Compound, Space group, Case, Method, Remark, Result, experimental value
Sc6SbAs2Se3, C2/m, -, r²SCAN, -, product of resistivity and electron mean free path along the least favourable axis 27.7 ×10⁻¹⁶ Ω m², -
indium vanadium oxide In3VO6, #148, -, r2SCANh, -, ΔEf -2.07 eV atom⁻¹, -
intermetallic Ag4Au2Bi, #63, start: r²SCAN, G0W0@r2SCAN, -, excited-electron lifetime at 2 eV from one-shot GW 10.0 fs; single-shot GW inelastic MFP of excited electrons at 2 eV 8.7 nm; quasihole lifetime at 2 eV from one-shot GW 11.5 fs; hole IMFP at 2 eV (G0W0) 6.5 nm; single-shot GW inelastic MFP of excited electrons at 5 eV 2.4 nm, -
intermetallic ZrRh5, #65, -, r²SCAN, -, stiffness coefficient c44 154 GPa; stiffness coefficient c55 151 GPa; stiffness coefficient c66 143 GPa, -
gallium bismuth arsenide Ga4BiAs3, #38, at 600 K, r2SCAN+rVV10, "metallic, and in good metals electrons carry most of the heat; the lattice part leaves out scattering by electrons, so may be too high", "κph ∥ a 7.2 W m⁻¹ K⁻¹; κL along b 5.5 W m⁻¹ K⁻¹; κL,c 5.5 W m⁻¹ K⁻¹", -
TlVTeO6, P312, -, HSE06, -, calculated band gap 1.26 eV, -
vanadium tungsten nitride V2W10N13, #139, -, r²SCAN, -, highest magnetic moment on any atom 0.72 μB; μ_0M_s 0.00 T; Fermi-level spin polarization magnitude 0.00 %; ferromagnetic stabilization energy relative to the lowest competing magnetic order -13 meV per magnetic atom, -
bismuth zinc oxide BiZnO3, #146, "fluorine replacing oxygen, site 9b at 0.03 0.62 0.05, in equilibrium with the phases into which the crystal would decompose", r2SCAN with HSE06 band edges, further charges may be stable, formation energy for EF in the middle of the band gap 0.27 eV, -
amorphous Sn9Te74S17, -, -, r2SCAN+rVV10, a learned potential made the glass, density (d) 5.366 g/cc; tensile modulus 20.167 GPa; average coordination number Z 2.430; average bond length 2.738 Å; formation energy per atom (E_form) 0.025 eV atom⁻¹, -
NaMgF3, Pnma, -, LDA, -, lattice parameter along the a axis 5.403 Å; unit-cell parameter b 7.497 Å; lattice constant c 5.230 Å, "a = 5.483, b = 7.647, c = 5.342 Å (175 K, diffraction, on the paper's own axes)"
rock salt barium selenide, #225, hole carriers, r2SCAN + spin-orbit coupling, -, thermoelectric power at 300 K and a carrier density of 1e+18 cm⁻³ 536 μV/K; thermoelectric power at 300 K and a carrier density of 1e+19 cm⁻³ 340 μV/K; thermoelectric power at 300 K and a carrier density of 1e+20 cm⁻³ 163 μV/K; thermoelectric power at 300 K and a carrier density of 1e+21 cm⁻³ 86 μV/K, -
scandium palladium antimonide ScPd7Sb2, #139, -, r²SCAN, -, abs(CQ) for Sb 97.2 MHz; highest nuclear quadrupole resonance frequency of antimony 29.2 MHz, -
francium copper uranium selenide FrCuUSe3, #63, -, r2SCAN+rVV10, -, theoretical density 7.10 g/cc; formation energy with SOC -1.319 eV atom⁻¹, -
LaNi2(111) [Fd-3m]/TiS2(0001) [P-3m1], -, -, r2SCAN+rVV10, this method failed a lab check: work of separation, work of separation (WoS) 1.79 J/m^2, -
magnesium manganese boride MgMnB4, #191, -, r²SCAN, -, λ_dip (reflectance) 610 nm; dip reflectance 36 %, -
barium platinum titanium oxide Ba6PtTi2O11, #71, -, "r2SCAN+rVV10 with independent particles and HSE06's gap, at long wavelengths", -, IPA birefringence Δn(0) in the static limit 0.060; independent-particle refractive index in the long-wavelength limit 2.16, -
cesium rhodium uranium selenide CsRhUSe3, #63, -, r2SCAN+rVV10, -, mean Bader charge on cesium atoms 0.79 e; mean Bader charge on rhodium atoms -0.13 e; mean Bader charge on uranium atoms 1.84 e; mean Bader charge on selenium atoms -0.83 e, -
scheelite-type europium orthovanadate, -, at 600 K, r²SCAN, -, "a-axis lattice thermal conductivity of a single 100 nm grain 2.9 W m⁻¹ K⁻¹; single-grain lattice thermal conductivity κl (b axis, 100 nm grain) 2.9 W m⁻¹ K⁻¹; κL along c in a single 100 nm grain 2.4 W m⁻¹ K⁻¹", -
K1 O8 S2 Sc1, #12, -, r2SCAN shifted to the HSE06 gap, -, refractive index along the b axis at 589 nm 1.58; RI at 589 nm (vibration direction 33° from a) 1.59; principal refractive index at 589 nm (axis inclined 37° to c) 1.60, "K1 O8 S2 Sc1 (phase not stated): refractive index = 1.528 (single crystal, at 589 nm, in the basal plane, crystals regarded as uniaxial positive)"
rubidium platinum hydride Rb2PtH4, #136, -, r²SCAN, -, B0 16 GPa, -
intermetallic CaRh3GaSn, #187, -, r²SCAN, -, mean Bader charge on calcium atoms 1.46 e; mean Bader charge on rhodium atoms -0.75 e; mean Bader charge on gallium atoms 0.36 e; mean Bader charge on tin atoms 0.43 e, -
Cl1 H1 N2 Sr4, #166, -, PET-OMAD-S (machine-learned potential), -, lowest ω_opt(Γ) (< 0 if imaginary) 50.04 cm⁻¹, -
intermetallic W3Nb, #63, -, optB86b-vdW, -, DOS within ~0.2 eV of EF 0.360 states/eV per atom, -
intermetallic Ca2Au2Sn, #71, -, r²SCAN, -, mean atoms-in-molecules (AIM) basin volume for Ca 14.4 Å3; mean atoms-in-molecules (AIM) basin volume for Au 30.6 Å3; mean atoms-in-molecules (AIM) basin volume for Sn 32.6 Å3, -
silver sulfite, #14, -, r²SCAN, -, stiffness coefficient c46 1.1 GPa, -
α-Al2O3, R-3c, interstitial Cu, r²SCAN, the host may rearrange around Cu_i(-1), trap level Et − Ev (+1/−1) 6.36 eV, -
intermetallic Pd2In2Sn, #59, -, r²SCAN, -, CIE 1976 lightness 83; a* value 3; color parameter b* 0.00; chroma C* 3, -
lithium magnesium iodide Li2MgI4, #65, on the lattice of Li2CdI4, r2SCAN+D3(BJ), -, "calculated direct gap Eg,dir 4.146 eV", -
a-SiYAlBOx (Si:Y:Al:B = 43:26:24:7), -, -, r2SCAN+rVV10, a learned potential made the glass, optical dielectric constant 2.78; static relative permittivity 8.46, -
intermetallic Mg3Ir2CuIn3(10-10), #189, 19.8 Å film, HSE06, doubtful, DOS within ~0.2 eV of EF 0.351 states/eV per atom, -
copper(II) chromate, #63, -, r2SCAN+rVV10, -, B0 88 GPa, -
zirconium copper carbide Zr6CuC4, #63, -, r²SCAN, -, product of resistivity and electron mean free path along the least favourable axis 46.4 ×10⁻¹⁶ Ω m², -